Simulation summary

DFT (r2SCAN) predicts that Cu₂InAlSe₃S [P1] has a high-frequency dielectric constant ε∞ of 8.07, an ionic permittivity of 2.49, a refr. index of 2.84, a birefringence magnitude of 0.048, a reflectivity below the band gap of 0.230 and a clamped-ion polarisability of 29.7 Å³ per formula unit.
hybrid DFT (HSE06) gives Sr₂ZnBiN [P2₁/m] a high-frequency dielectric constant ε∞ of 8.95, a refr. index of 2.99, a birefringence magnitude of 0.780, a reflectivity below the band gap of 0.249 and a clamped-ion polarisability of 22.1 Å³ per formula unit.
r2SCAN and r2SCAN+rVV10 gives Cs₄SnO₄ [P2₁/c] a high-frequency dielectric constant ε∞ of 3.19, an ionic permittivity of 6.75, a refr. index of 1.79, a birefringence magnitude of 0.021, a reflectivity below the band gap of 0.080 and a clamped-ion polarisability of 22.8 Å³ per formula unit.
HSEsol predicts that chalcopyrite silver aluminium telluride has a high-frequency dielectric constant ε∞ of 7.31, a lowest zone-centre optical mode frequency of 35 cm-1 and a highest Γ-point phonon frequency including LO–TO splitting of 339 cm-1.
hybrid DFT (HSE06) gives Hf2FePdSb2 [I-42d] a high-frequency dielectric constant ε∞ of 16.2, a refr. index of 4.03, a birefringence magnitude of 0.003, a reflectivity below the band gap of 0.363 and a clamped-ion polarisability of 23.6 Å³ per formula unit.
hybrid DFT (HSE06) predicts that La₂Po₅O₁₃ [I4̄m2] has a high-frequency dielectric constant ε∞ of 5.93, a lowest zone-centre optical mode frequency of -149 cm-1 and a highest Γ-point phonon frequency including LO–TO splitting of 574 cm-1.
DFT (r2SCAN) gives PZT 50/50 [Cm] a high-frequency dielectric constant ε∞ of 5.79, an ionic permittivity of 83.2, a refr. index of 2.41, a birefringence magnitude of 0.137, a reflectivity below the band gap of 0.170 and a clamped-ion polarisability of 20.3 Å³ per formula unit. In experiments on PbZr0.5Ti0.5O3 (alloy, P4mm), the refractive index is 2.54 (film, ellipsometry at 633 nm). In experiments on PbZr0.5Ti0.5O3 (perovskite, P4mm), the electronic permittivity is 5.64 (film, spectroscopic ellipsometry).
hybrid DFT (HSE06) gives T′-La2CuO4 [I4/mmm] a high-frequency dielectric constant ε∞ of 4.75, a refr. index of 2.18, a birefringence magnitude of 0.252, a reflectivity below the band gap of 0.138 and a clamped-ion polarisability of 13.3 Å³ per formula unit. Experimentally, La2CuO4 (Cmce) has an electronic permittivity of 6 (optical reflectance).
DFT (PBEsol) predicts that ErFeO₃ orthoferrite has a high-frequency dielectric constant ε∞ of 16.1.
DFT (r2SCAN) gives chalcopyrite beryllium silicon nitride [I4̄2d] a high-frequency dielectric constant ε∞ of 4.29, a lowest zone-centre optical mode frequency of 457 cm-1 and a highest Γ-point phonon frequency including LO–TO splitting of 1101 cm-1.
r2SCAN+U and HSE06 gives LuTiO₃ perovskite a high-frequency dielectric constant ε∞ of 4.80, an ionic permittivity of 15.0, a refr. index of 2.19, a birefringence magnitude of 0.084, a reflectivity below the band gap of 0.139 and a clamped-ion polarisability of 7.53 Å³ per formula unit.
DFT (r2SCAN) gives YCu₂InO₄ [P3̄m1] a high-frequency dielectric constant ε∞ of 4.88, an ionic permittivity of 4.40, a refr. index of 2.21, a birefringence magnitude of 0.179, a reflectivity below the band gap of 0.142 and a clamped-ion polarisability of 15.6 Å³ per formula unit.